| Formula | Space group | Case | Functional | Remark | Result | observed |
|---|---|---|---|---|---|---|
| SiS2-type BeBr₂ | - | - | PBE+D3(BJ) | - | formation energy per atom -1.18 eV/atom | formation enthalpy -353.5 kJ/mol (298.15 K) |
| B1 KI | - | (001) facet, 17.5 Å film | GGA-PBE | - | surface electron affinity 1.83 eV | KI (Fm-3m): surface electron affinity 1.1 eV |
| CaMgS2 | P4/mmm | - | GGA-PBE | - | me* 0.33 mₑ | - |
| diaspore (AlO(OH)) | Pnma | - | r²SCAN | - | cell volume per atom 7.4 Å³ per atom | volume 7.37 Å³/atom (diffraction) |
| BaInO₃ | Pm3̄m | - | r²SCAN | - | max. atomic moment 0.33 μ_B; μ0M 0.15 T; absolute spin polarisation at the Fermi level 100 %; magnetic energy difference ΔE = E_other − EFM (lowest-energy other order) 22 meV per magnetic atom | - |
| TiP-type ZrAs | - | - | GGA-PBEsol | - | magnetization M 0.00 μ_B/atom | - |
| Al₂InN₃ | P3̄m1 | - | r²SCAN0 | - | calculated min. direct gap 5.427 eV | - |
| antifluorite Mg₂Si | - | +0.8% uniaxial strain along [111] | PBEsol on HSE06 bands + SOC | - | directionally averaged electron mobility at 300 K 494.4 cm² V⁻¹ s⁻¹; electron mobility along the stress direction at 300 K 594.0 cm² V⁻¹ s⁻¹; mean electron mobility transverse to the applied stress at 300 K 444.6 cm² V⁻¹ s⁻¹; isotropically averaged hole mobility (T = 300 K) 165.3 cm² V⁻¹ s⁻¹; μh along the stress axis at 300 K 84.20 cm² V⁻¹ s⁻¹; average hole mobility perpendicular to the stress at 300 K 205.8 cm² V⁻¹ s⁻¹ | unstrained Mg2Si (Fm-3m): electron mobility 405 cm²/(V s) (300 K); unstrained Mg2Si (antifluorite, Fm-3m): hole mobility 70 cm²/(V s) (298 K) |
| HfPdAl | P6̄2c | - | r²SCAN | - | theoretical density 9.99 g/cc; E_hull (compound itself excluded from the hull) -38 meV atom⁻¹; E_coh per atom 5.45 eV/atom; N(EF) 0.41 per eV per atom | - |
| ZrO₂ | Pbcm | - | r²SCAN | - | cell volume per atom 11.1 Å³ per atom | ZrO2 (P21/c): volume 11.74 Å³/atom (diffraction) |
| Al₃As₂Sb | I4̄m2 | -2% biaxial strain in the (001) plane | GGA-PBE | doubtful | static relative permittivity 12.4 | - |
| NiAs-type TiS | - | - | r²SCAN | - | formation energy per atom -1.37 eV/atom | formation enthalpy -65 kcal/mol, or -1.41 eV/atom (298 K) |
| CaPbFe2O6 | Fm-3m | - | r²SCAN+rVV10 | - | theoretical density 6.91 g/cc; E_hull (compound itself excluded from the hull) 51 meV atom⁻¹; E_coh per atom 5.07 eV/atom; N(EF) 0.18 per eV per atom | - |
| ZrCuSn | P6₃mc | - | phonons alone in PBEsol, at 300 K | - | 300 K mean free path of conduction electrons 5.7 nm | - |
| VFeBC | Cmcm | - | r²SCAN | - | theoretical density 6.36 g/cc; E_coh per atom 6.19 eV/atom; N(EF) 0.363 per eV per atom | - |
| InSe | - | sheet, +1.6% uniaxial strain in its plane, at right angles to a shortest lattice vector | HSE06@PBE | - | electron affinity 4.43 eV | - |
| Sc2CBr2 | P-3m1 | - | r²SCAN+rVV10 | - | theoretical density 4.37 g/cc; E_hull (compound itself excluded from the hull) -56 meV atom⁻¹; E_coh per atom 5.35 eV/atom | - |
| Ba3AsBr3 | P2/m | - | a fit to the RPA's screening (on r²SCAN's bands) | - | inverse screening length μ 1.15 Å⁻¹ | - |
| Rb2CdCl2F2 | I4/mmm | - | r²SCAN+rVV10 | - | cell volume per atom 23.1 Å³ per atom | - |
| Ti₂W | P3̄m1 | - | GGA-PBEsol | - | logarithmically averaged phonon energy ħω_log 16.7 meV; λL (clean limit) 53 nm; coherence length ξ of the defect-free superconductor 17 nm; relative width of the superconducting gap distribution on the Fermi surface 36 %; λep⟨(ħω)²⟩ 404 meV² | - |
| L12 ZrIr3 | Pm-3m | -1.5% biaxial strain in the (001) plane | GGA-PBEsol | - | theoretical density 18.49 g/cc; average nearest-neighbor distance ⟨dNN⟩ 2.740 Å; shortest bond length from Zr to its first coordination sphere 2.740 Å; d_max from Zr to its first coordination shell 2.783 Å; out-of-plane strain normal to (001) 1.573 % | - |
| NaTa₃O₇ | I4̄m2 | - | r²SCAN+rVV10 | - | formation energy per atom -2.85 eV/atom | - |
| Ba₂BeF₆ | Fm3̄m | - | HSE06 | without LO-TO splitting | highest optical phonon frequency at Γ 500 cm-1 | - |
| Ba2VWO6 | Fm-3m | - | r²SCAN | - | magnetization M 0.00 μ_B/atom | - |
| thortveitite-type Mn₂P₂O₇ | - | - | GGA-PBE | - | maximum atom-resolved spin moment 4.169 μ_B | - |
| TaNb₂C₃ | P3̄m1 | W dopant on a Nb site (WNb), 1 in 8 | GGA-PBEsol | - | substitution energy E_sub 1.59 eV | - |
| SrPbSn₂O₆ | I4̄2m | -1.5% uniaxial strain along [110] | GGA-PBE | - | mean transverse strain ε_trans 0.398 % | - |
| Na₃ZnMnO₅ | P1 | double counting: following, kelvin: 600 | PBEsol+DMFT at 600 K, paramagnetic | - | paramagnetic DMFT band gap 1.3 eV; largest screened local moment along one axis from paramagnetic DMFT 1.9 μ_B; maximum instantaneous local moment along a single axis (DMFT) 2.34 μ_B | - |
| RbTlTe | F4̄3m | - | r²SCAN+rVV10 | - | theoretical density 5.09 g/cc; E_hull (compound itself excluded from the hull) 85 meV atom⁻¹; E_coh per atom 2.57 eV/atom | - |
| Na3MgP | P4/nmm | - | r²SCAN+rVV10 | - | lowest of the three principal plasma energies 1.09 eV; solar absorptance αs (flat surface) 50 %; plasmonic quality factor −ε1/ε2 at 633 nm 1.35; power reflection coefficient at 633 nm 39 % | - |
| Mn₄CuBi₄ | P3̄m1 | - | r²SCAN+rVV10 | - | formation energy per atom 0.04 eV/atom | - |
| LaZrGe | I4/mmm | (001) facet | RPBE | on (001), nearest to La | RPBE dissociative adsorption energy of NH₃ (adjacent fragments) -1.05 eV | - |